Computed values

RaSb (space group P6̄2m)
functional: r²SCAN+rVV10
volume: 46 Å³/atom

CoNi2CuN (space group P4/mmm)
functional: r²SCAN+SOC
orbital moments (spins along c, Co): 0.083 μB
orbital moments (spins along c, Ni): 0.013 μB
orbital moments (spins along c, N): 0.000 μB
orbital moments (spins along a, Ni): 0.018 μB
orbital moments (spins along a, N): 0.003 μB

Ca₆O₅F (space group C2/m)
functional: r²SCAN
states at the Fermi level per eV per atom of its element (Ca 3d): 0.33
states at the Fermi level per eV per atom of its element (O 2p): 0.013
states at the Fermi level per eV per atom of its element (F 2p): 0.011

SrSi6N8 (space group Imm2)
functional: r²SCAN
static permittivity: 13

Mg₄AgGa₅ (space group P4/mmm), (110) slab, thickness t = 4.2 Å
functional: r²SCAN
remark: doubtful
work function: 3.7 eV

CsCl-type YCu
functional: r²SCAN
electrons per atom (filled shells, Y 4d): 2.3
band centre from the Fermi level (filled shells, Y 4d): -1.98 eV
electrons per atom (filled shells, Cu 3d): 9.7
band centre from the Fermi level (filled shells, Cu 3d): -3.14 eV

GaAl₃N₃As (space group Amm2), lattice parameters set to GaAl₃N₃P values
functional: OFR2
density of states within about 0.2 eV of the Fermi level: 0.076 states/eV per atom

SiCl3Br (space group Pmn21)
functional: B3LYP
calculated band gap: 6.5 eV

Na₃Ce₂Cl₈ (space group C2/m)
functional: r²SCAN+U
magnetisation: 0.094 T
spin polarisation at Fermi level: 100 %

GdCu₂Sn₂ (space group P4/nmm), 119Sn Mössbauer spectrum
functional: r²SCAN
mean isomer shift against CaSnO3 or SnO2: 1.77 mm/s

ScAgGa (space group P6₃/mmc)
functional: r²SCAN+rVV10
volume: 18 Å³/atom

Na₂Sc₂TiS₆ (space group C2/m)
functional: r²SCAN
mean Bader basin volume (Na): 9.3 Å³
mean Bader basin volume (Sc): 9.9 Å³
mean Bader basin volume (Ti): 8.9 Å³
mean Bader basin volume (S): 30.5 Å³

Y3AuZn8 (space group R3m)
functional: r²SCAN
resistivity times mean free path along worst axis: 26.5 ×10⁻¹⁶ Ω m²

TaBe₃ (space group R3̄m)
functional: r²SCAN
interband ε2 (3 eV): 17
interband ε2 (5 eV): 9.2

Y₂HfAs₃ (space group P3̄m1), lattice parameters set to Y₂HfP₃ values
functional: PBEsol
phonon-limited resistivity at 300 K: 19 μΩ cm

KPuO₂(AsO₄) (space group P1̄)
functional: r²SCAN
hole mass (at 5° from b): 6.7 m_e
hole mass (at 7° from [101]): 9.6 m_e

SrY₂Mg (space group P4mm)
functional: r²SCAN
states at the Fermi level: 0.94 per eV per atom

La₄Te₃S₄ (space group C2/m)
functional: r²SCAN+SOC
undoped conductivity over relaxation time (best conducting, 900 K): 0.00040 ×10¹⁸ per Ω m s
undoped conductivity over relaxation time (second, 900 K): 3.2e-05 ×10¹⁸ per Ω m s
undoped conductivity over relaxation time (third, 900 K): 1.3e-05 ×10¹⁸ per Ω m s

BaAg2S2 (space group I4/mmm)
functional: r²SCAN
electron mass (in the ab plane): 0.28 m_e
electron mass (along c): 0.20 m_e

Sc₄P₃ (space group R3̄m)
functional: r²SCAN
absorption of a small sphere in water (400 to 700 nm): 16 μm²/μm³
absorption of a small sphere in water (700 to 1350 nm): 7.0 μm²/μm³

K₃AlP₂ (space group P1̄)
functional: r²SCAN+rVV10
energy of formation: -0.6 eV/atom

Y₂Si₂O₇ (110)/InSe (0001) (P6₃/mmc)
functional: r²SCAN+rVV10 with HSE06 band edges
valence offset (film less substrate): -1.82 eV
conduction offset (film less substrate): 3.67 eV

wurtzite InN (space group P63mc), -0.8% uniaxial strain along [11-20]
functional: HSE06
volume: 15 Å³/atom
measured: unstrained InN (P63mc): volume 15.39 Å³/atom (diffraction)

Ti₂S (space group P6₃/mmc)
functional: LDA
volume: 15 Å³/atom
measured: Ti2S (Pnnm): volume 14.72 Å³/atom (diffraction)

Sc3Ru4In (space group Im-3m)
functional: r²SCAN
volume: 16 Å³/atom

KMoBr₆ (space group C2/c)
functional: r²SCAN+U+rVV10
volume: 31 Å³/atom

Cu₆GeMoS₈ (space group P6₃mc), evaluated at temperature T = 300 K
functional: r²SCAN
frequency below which heat is carried in 100 nm grains (50%): 45 cm-1
frequency below which heat is carried in 100 nm grains (90%): 68 cm-1

MgTi₂TaO₆ (space group R3), (0001)-plane biaxial strain: +1.6%
functional: PBEsol
energy relative to the unstrained cell: 4.680 meV/atom
mean in-plane stress, positive in tension: 4.563 GPa

La₄P₂Te (space group R3̄m)
functional: r²SCAN+rVV10
net spin moment (with spin-orbit coupling): 2.32 μB per formula unit

Sc₂IrPtIn₄ (space group Amm2)
functional: r²SCAN
reflectance (450 nm): 53 %
reflectance (550 nm): 55 %
reflectance (633 nm): 57 %
reflectance (650 nm): 57 %

AlSn₄ (space group P2/c)
functional: HSE06
calculated band gap: 0.0 eV

Mg₂NiCr₃S₈ (space group R3̄m), evaluated at temperature T = 300 K
functional: r²SCAN
frequency below which heat is carried (50%): 60 cm-1
frequency below which heat is carried (90%): 173 cm-1